The ionization potential of technetium is 7.12 eV. In the gas phase, ruthenium has an ionization potential of 7.36 eV as a free atom. The element rhodium has an ionization potential of 7.46 eV. The ionization potential of palladium is 8.34 eV. The ionization potential of the silver atom is 7.58 eV. Cadmium's ionization potential is 8.99 eV.